TaPd2Pt [I-4m2]
functional: r²SCAN
distance to the convex hull: 0.0 meV atom⁻¹
crystal binding energy relative to isolated atoms: 6.07 eV atom⁻¹
D(E_F): 0.32 per eV per atom
γ_bare: 3.00 mJ/(mol K²)
theoretical density: 15.98 g/cm3
formation energy with SOC: -0.611 eV atom⁻¹

monoclinic MnPdVSe4 [Cm, monoclinic]
functional: r²SCAN
distance to the convex hull: 75 meV atom⁻¹
crystal binding energy relative to isolated atoms: 3.84 eV atom⁻¹
D(E_F): 0.50 per eV per atom
γ_bare: 8.19 mJ/(mol K²)
theoretical density: 6.17 g/cm3

monoclinic LiAl(SeO4)2 [C2, monoclinic]
functional: r2SCAN, harmonic
first phonon band gap edge ratio from r2SCAN (upper/lower, 1 when there is no gap): 1.05
zero-point energy (r2SCAN): 81.5 meV atom⁻¹
vib. entropy (298 K, r2SCAN): 239 J/(mol K)

Ag6ZnF8 [R-3]
functional: r²SCAN
S_vib at 50 K: 90 J/(mol K)
S_vib at 100 K: 219 J/(mol K)
S_vib at 200 K: 418 J/(mol K)
S_vib at 298 K: 554 J/(mol K)
S_vib at 600 K: 806 J/(mol K)
S_vib at 1000 K: 994 J/(mol K)

orthorhombic Li3RhH4 [Cmcm, orthorhombic]
functional: r²SCAN
C_V at 50 K: 16.0 J/(mol K)
C_V at 100 K: 43.2 J/(mol K)
C_V at 200 K: 85.6 J/(mol K)
C_V at 298 K: 112.0 J/(mol K)
C_V at 600 K: 155.2 J/(mol K)
C_V at 1000 K: 178.4 J/(mol K)

tetragonal Mg3Sc4Ru [P4/mmm, tetragonal]
functional: PBEsol+DMFT
Sommerfeld constant: 13.928 mJ/(mol K²)

hexagonal TaCoIr [P63/mmc, hexagonal]
functional: PBEsol+DMFT
Sommerfeld constant: 6.024 mJ/(mol K²)

hexagonal W3Mo2C5 [P-6m2, hexagonal]
functional: PBEsol+DMFT
Sommerfeld constant: 4.19 mJ/(mol K²)

compound PtAl
functional: r²SCAN
relative formation volume ΔV_f/V_elements: -7.00 %
formation enthalpy: -214.24 kJ/mol
energy relative to the lowest-energy decomposition products: -15.78 kJ/mol
Young's modulus: 218.800 GPa
K: 203.5 GPa
polycrystalline shear modulus: 82.8 GPa

tetragonal Ca2Pt4CuSi3 [P-4m2, tetragonal]
functional: r²SCAN
distance to the convex hull: 12 meV atom⁻¹
crystal binding energy relative to isolated atoms: 5.41 eV atom⁻¹
D(E_F): 0.52 per eV per atom
γ_bare: 12.2 mJ/(mol K²)
theoretical density: 9.63 g/cm3
formation energy with SOC: -0.909 eV atom⁻¹

Cr3Zn2N [P4132]
functional: r²SCAN
distance to the convex hull: 75 meV atom⁻¹
crystal binding energy relative to isolated atoms: 3.30 eV atom⁻¹
D(E_F): 0.28 per eV per atom
γ_bare: 4.02 mJ/(mol K²)
theoretical density: 6.92 g/cm3

tetragonal MgPd2In [P4/mmm, tetragonal]
functional: r²SCAN
distance to the convex hull: 12 meV atom⁻¹
crystal binding energy relative to isolated atoms: 3.77 eV atom⁻¹
D(E_F): 0.35 per eV per atom
γ_bare: 3.36 mJ/(mol K²)
theoretical density: 8.80 g/cm3

CSi11 [Pmm2]
functional: r²SCAN
lowest q = 0 optical phonon frequency ν_opt (minus sign if imaginary): 116.7 cm-1
average linear CTE at room temperature: 2.994 ppm/°C
Grüneisen coefficient at a temperature of 300 K: 0.540
molar heat capacity at constant pressure and 300 K: 229.9 J/(mol K)
entropy at 298.15 K: 212.2 J/(mol K)

monoclinic MgV2Se4 [C2/m, monoclinic]
functional: PBEsol+DMFT
Sommerfeld constant: 30.702 mJ/(mol K²)

CaFeO2 [P-421m]
functional: r2SCAN+U
S_vib at 50 K: 4.0 J/(mol K)
S_vib at 100 K: 18.8 J/(mol K)
S_vib at 200 K: 55.2 J/(mol K)
S_vib at 298 K: 85.6 J/(mol K)
S_vib at 600 K: 148.8 J/(mol K)
S_vib at 1000 K: 198.0 J/(mol K)

Hf4Fe7Ge6 [Im-3m]
functional: r²SCAN
distance to the convex hull: 71 meV atom⁻¹
crystal binding energy relative to isolated atoms: 5.13 eV atom⁻¹
D(E_F): 0.45 per eV per atom
γ_bare: 18.2 mJ/(mol K²)
theoretical density: 10.27 g/cm3
formation energy with SOC: -0.341 eV atom⁻¹

monoclinic TlCuUS4 [P21/m, monoclinic]
functional: r²SCAN
distance to the convex hull: 54 meV atom⁻¹
crystal binding energy relative to isolated atoms: 4.29 eV atom⁻¹
D(E_F): 0.17 per eV per atom
γ_bare: 2.80 mJ/(mol K²)
theoretical density: 6.69 g/cm3
formation energy with SOC: -0.949 eV atom⁻¹

orthorhombic Nb7B6C3 [Cmmm, orthorhombic]
functional: r²SCAN
volume V at room temperature: 10.65 Å3/atom
density ρ at room temperature: 7.32 g/cm3
bulk modulus without zero-point or thermal effects: 293 GPa
bulk modulus at 0 K: 287 GPa
bulk modulus at room temperature: 284 GPa
constant-pressure heat capacity at room temperature: 285 J/(mol K)
experiment: volume 10.53 Å³/atom (diffraction)

tetragonal YScRuRh [P4mm, tetragonal]
functional: r²SCAN
distance to the convex hull: 29 meV atom⁻¹
crystal binding energy relative to isolated atoms: 5.67 eV atom⁻¹
D(E_F): 0.48 per eV per atom
γ_bare: 4.48 mJ/(mol K²)
theoretical density: 7.79 g/cm3

monoclinic lanthanum zirconate (La2Zr2O7) [C2/m, monoclinic]
functional: PET-OMAD-S (machine-learned potential)
lowest q = 0 optical phonon frequency ν_opt (minus sign if imaginary): 81.52 cm-1
average linear CTE at room temperature: 6.682 ppm/°C
Grüneisen coefficient at a temperature of 300 K: 0.987
molar heat capacity at constant pressure and 300 K: 227.3 J/(mol K)
entropy at 298.15 K: 267.0 J/(mol K)
experiment: La2Zr2O7 (pyrochlore, Fd-3m): linear thermal expansion coefficient 9.1 10⁻⁶/K (293 to 1273 K, mean value)

monoclinic MnHfO4 [P2/c, monoclinic]
functional: r2SCAN+U
S_vib at 50 K: 6.0 J/(mol K)
S_vib at 100 K: 22.8 J/(mol K)
S_vib at 200 K: 63.6 J/(mol K)
S_vib at 298 K: 101.4 J/(mol K)
S_vib at 600 K: 188.4 J/(mol K)
S_vib at 1000 K: 260.4 J/(mol K)

monoclinic Ca4RhCu [C2/c, monoclinic]
functional: r²SCAN
distance to the convex hull: 31 meV atom⁻¹
crystal binding energy relative to isolated atoms: 3.15 eV atom⁻¹
D(E_F): 0.53 per eV per atom
γ_bare: 7.50 mJ/(mol K²)
theoretical density: 3.22 g/cm3

rhombohedral LaYBiAs [R3m, rhombohedral]
functional: r2SCAN+rVV10
distance to the convex hull: 75 meV atom⁻¹
crystal binding energy relative to isolated atoms: 5.04 eV atom⁻¹
D(E_F): 0.11 per eV per atom
γ_bare: 1.08 mJ/(mol K²)
theoretical density: 7.06 g/cm3
formation energy with SOC: -1.492 eV atom⁻¹

orthorhombic GdTi2O5 [Pbam, orthorhombic]
functional: r2SCAN+U
S_vib at 50 K: 8.8 J/(mol K)
S_vib at 100 K: 35.2 J/(mol K)
S_vib at 200 K: 97.6 J/(mol K)
S_vib at 298 K: 152.0 J/(mol K)
S_vib at 600 K: 272.0 J/(mol K)
S_vib at 1000 K: 368.8 J/(mol K)